1. Sr$_{2}$TiNbO$_{6}$ (space group C2/m, no. 12): r²SCAN+U plasma frequency 3.43 eV, RMS Fermi velocity 4.95 ×10⁵ m/s, electrical resistivity times electron MFP 20.9 ×10⁻¹⁶ Ω m², plasma frequency along the direction where it is lowest 3.39 eV, ħω_p (max) 3.46 eV, resistivity–mean free path product along the best axis 20.6 ×10⁻¹⁶ Ω m²
2. SrAg$_{7}$Al$_{5}$ (space group Imm2, no. 44): DFT (r2SCAN) plasma frequency 4.22 eV, RMS Fermi velocity 6.58 ×10⁵ m/s, electrical resistivity times electron MFP 19.6 ×10⁻¹⁶ Ω m², plasma frequency along the direction where it is lowest 3.58 eV, ħω_p (max) 4.58 eV, resistivity–mean free path product along the best axis 16.9 ×10⁻¹⁶ Ω m²
3. HfTiZn4 (space group F-43m): DFT (r2SCAN) 450 nm reflectance 49 %, 550 nm reflectance 53 %, 633 nm reflectance 57 %, 650 nm reflectance 58 %
4. BaCaTiO$_{4}$ (space group P2$_{1}$/m, no. 11): DFT (r2SCAN) hole effective mass along the b axis 1.4 m_0, m$_{h}$* along a 15 m_0
5. KNaWO$_{2}$F$_{4}$ (space group P4/nmm, no. 129): DFT (r2SCAN) average Bader volume per K atom 18.5 Å3, average Bader volume per Na atom 8.3 Å3, average Bader volume per W atom 8.7 Å3, average Bader volume per O atom 18.3 Å3, average Bader volume per F atom 15.5 Å3
6. CaSnTeO$_{6}$ (space group P312, no. 149), hole transport: HSE06 + SOC (remark: The holes are so heavy that they may hop rather than move in bands, which the calculation assumes) thermopower at 600 K for a doping level of 1e+18 cm⁻³ 853 μV/K, thermopower at 600 K for a doping level of 1e+19 cm⁻³ 654 μV/K, thermopower at 600 K for a doping level of 1e+20 cm⁻³ 456 μV/K, thermopower at 600 K for a doping level of 1e+21 cm⁻³ 262 μV/K
7. TlCr$_{2}$PaO$_{8}$ (space group C2/m, no. 12): DFT (r2SCAN) magnetic moment at the Cr site 0.70 Bohr magnetons, magnetic moment at the Pa site 0.08 Bohr magnetons
8. Mg$_{6}$Pt$_{2}$Au (space group Immm, no. 71): DFT (r2SCAN) energy width ΔE of the hyperbolic window 0.00 eV, average interband contribution to Im(ε) in the 800–2500 nm range 26
9. YScPdGa (space group Amm2): DFT (r2SCAN) electronic density of states at the Fermi level N(E$_{F}$) 0.58 per eV per atom
10. BeO (space group P6$_{3}$/m, no. 176): PET-OMAD-S (machine-learned potential) C$_{44}$ 96.10 GPa, ν$_{H}$ 0.263, polycrystalline longitudinal sound velocity 10.79 km s⁻¹, shear sound speed (polycrystalline) 6.114 km s⁻¹, θ$_{D}$ from elastic constants 1006 K; vs expt.: BeO (P63mc): longitudinal speed of sound = 12.16 km/s (298 K), Debye temperature = 1173 K (approximate); BeO (hexagonal, P63mc): Poisson's ratio = 0.26 (ceramic, 99.5% pure); BeO (wurtzite, P63mc): transverse speed of sound = 7.411 km/s (298 K, Hill average from single-crystal constants, ultrasonic pulse)
11. Rb$_{2}$CuZnF$_{6}$ (space group I4/mmm, no. 139): DFT (r2SCAN) NN Cu–F separation 1.92 Å, NN Zn–F separation 1.93 Å, NN Rb–F separation 2.86 Å
12. ZnInGaO$_{4}$ (space group R3m, no. 160), Co incorporated on the Ga sublattice: the study of a defect (r²SCAN, against HSE06's band edges) mid-gap defect formation energy in the most favourable chemical-potential limit 0.84 eV
13. Mn$_{3}$Co$_{4}$Al (space group I4/mmm, no. 139): DFT (r2SCAN) shear modulus μ 126 GPa, Young's modulus of elasticity 313 GPa
14. LiAu3 (space group Pm-3m): DFT (r2SCAN) 450 nm reflectance 45 %, 550 nm reflectance 70 %, 633 nm reflectance 88 %, 650 nm reflectance 89 %
15. AcPdGe$_{3}$ (space group I4mm, no. 107): DFT (PBEsol) magnetic moment per atom 0.0 μ_B/atom
16. LiTl$_{3}$O$_{2}$(1 0 0) slab (space group C2/m, no. 12): band alignment in G0W0 (on r²SCAN's bands) (remark: about 0.5 eV more on a face of like energy) surface quasiparticle ionisation energy (IE) from G_0W_0 5.36 eV, surface G0W0 electron affinity 3.93 eV, VBO for holes coming from GaAs (G₀W₀, most stable face) -0.38 eV
17. amorphous Al43Si29Ta28 oxide: hybrid DFT (HSE06) (remark: a learned potential made the glass) calculated electronic gap counting tail states 4.912 eV
18. MgSc$_{4}$S$_{5}$ (space group I4/m, no. 87): DFT (r2SCAN) volume-normalised absorption cross-section of a small spherical particle in water over 400–700 nm 44 μm²/μm³, volume-normalised absorption cross-section of a small spherical particle in water over 700–1350 nm 7.7 μm²/μm³
19. ZrSnTe (space group I4/mmm, no. 139): DFT (r2SCAN) volume-normalised absorption cross-section of a small spherical particle in water over 400–700 nm 11 μm²/μm³, volume-normalised absorption cross-section of a small spherical particle in water over 700–1350 nm 5.1 μm²/μm³
20. Rb$_{2}$CuCl$_{4}$ (space group Cmce, no. 64): r²SCAN+U+rVV10 volume per atom 28 Å3/atom; vs expt.: volume = 28.70 Å³/atom (diffraction)
21. Tl$_{3}$VO$_{4}$ (space group Imm2, no. 44), hole transport: r²SCAN + SOC thermopower at 600 K for a doping level of 1e+18 cm⁻³ 664 μV/K, thermopower at 600 K for a doping level of 1e+19 cm⁻³ 467 μV/K, thermopower at 600 K for a doping level of 1e+20 cm⁻³ 274 μV/K, thermopower at 600 K for a doping level of 1e+21 cm⁻³ 119 μV/K
22. Sc$_{5}$GeTe$_{4}$ (space group I4/m, no. 87): PET-MAD-S 1.6 (machine-learned potential) C$_{44}$ 24.87 GPa, ν$_{H}$ 0.268, polycrystalline longitudinal sound velocity 4.480 km s⁻¹, shear sound speed (polycrystalline) 2.522 km s⁻¹, θ$_{D}$ from elastic constants 287.0 K
23. YAlTiO$_{5}$ (space group Pbam, no. 55): DFT (r2SCAN) electric field gradient (EFG) V$_{zz}$ at yttrium nuclei -6.95 ×10²¹ V/m², yttrium electric field gradient (EFG) asymmetry parameter 0.99, electric field gradient (EFG) V$_{zz}$ at aluminum nuclei -0.46 ×10²¹ V/m², aluminum electric field gradient (EFG) asymmetry parameter 0.20, absolute value of the nuclear quadrupole coupling constant of aluminum 1.62 MHz, highest zero-field quadrupole resonance frequency of the Al nuclei 0.481 MHz
24. Fe$_{3}$At$_{8}$ (space group C2/m, no. 12): r²SCAN+rVV10 volume per atom 39 Å3/atom
25. In$_{2}$GaAs$_{3}$(1 1 0) slab (space group C222$_{1}$, no. 20), 17.0 Å thin film: DFT (PBEsol) calculated E$_{gap}$ 0.8 eV
26. Na$_{4}$Y$_{3}$ScS$_{8}$ (space group R$\bar{3}$m, no. 166): r²SCAN shifted to the HSE06 gap refractive index for 589 nm light polarised normal to the c axis 2.39, index of refraction along c at a wavelength of 589 nm 2.24
27. Tl$_{2}$Pb$_{7}$ (space group P$\bar{3}$1m, no. 162): DFT (r2SCAN) plasma frequency 7.29 eV, RMS Fermi velocity 11.3 ×10⁵ m/s, electrical resistivity times electron MFP 10.8 ×10⁻¹⁶ Ω m², plasma frequency along the direction where it is lowest 7.20 eV, ħω_p (max) 7.33 eV, resistivity–mean free path product along the best axis 10.7 ×10⁻¹⁶ Ω m²
28. RbNiCrF$_{6}$ (space group P312, no. 149): r²SCAN+U calculated E$_{gap}$ 4.1 eV
29. ScHfAl (space group P63/mmc): DFT (r2SCAN) magnitude of m$_{s}$(Hf) with SOC 0.27 Bohr magnetons
30. V$_{5}$GaAl$_{2}$ (space group I4/mmm, no. 139): DFT (r2SCAN) number of electrons in occupied 3p states per Al atom 2.5, aluminum 3p band centre (filled states only, Fermi level at zero) -3.65 eV
31. NaCaYCdF8 (space group I-4m2): DFT (r2SCAN) electric field gradient (EFG) V$_{zz}$ at fluorine nuclei 2.54 ×10²¹ V/m², fluorine electric field gradient (EFG) asymmetry parameter 0.94
32. Fe$_{2}$MnGa (space group P2$_{1}$/m, no. 11): DFT (r2SCAN) largest atom-resolved magnetic moment 3.31 Bohr magnetons, net magnetization 1.91 T, absolute spin polarisation at the Fermi level 13 %, energy advantage of parallel spin alignment over the best alternative arrangement 43 meV per magnetic atom